Compound & Space group & Method & Remark & Result & expt. \\
\hline
Cs2Cu2In2Te5 & I-4 & r2SCAN+rVV10 & - & computed smallest valence-to-conduction band separation at the same k-point 1.01 eV & - \\
NbO6ScSn & P42nm & DFT (r2SCAN) & - & peak electromechanical coupling k² of the shear thickness mode 0.7 %; maximum effective transverse piezoelectric coefficient e31,f 0.57 C/m²; highest piezoelectric harvester figure of merit 1.4 GPa & - \\
spinel cobalt orthosilicate & - & r2SCAN+U & without LO-TO splitting & maximum zone-center phonon frequency (no LO-TO splitting) 836 cm⁻¹ & highest zone-centre phonon = 838 cm⁻¹ (Raman) \\
CaMgPd & P-62m & DFT (r2SCAN) & - & interband part of Im ε(ω) at a photon energy of 3 eV 5.9; interband part of Im ε(ω) at a photon energy of 5 eV 2.5 & - \\